First-principles data

crystal  space group  system  functional  result  observed
intermetallic LaTi2Al20  Fd-3m  -  vdW-DF3-opt2  lattice constant a 14.705 Å  a = 14.771 Å (298 K, diffraction)
Mn3V2O8 (manganese vanadium oxide)  P-1  lattice parameters set to Zn3V2O8 values  CHGNet 0.3.0 (machine-learned potential)  wavenumber of the lowest-lying optical phonon at the Brillouin zone centre (negative if imaginary) -95.25 cm^-1  -
intermetallic BaAgGa11  C2/m  -  r2SCAN meta-GGA  atomic volume 19.9 A^3/atom  -
intermetallic Ni5Sn7  I4mm  -  r2SCAN meta-GGA  N(E_F) including spin-orbit coupling 0.35 per eV per atom  -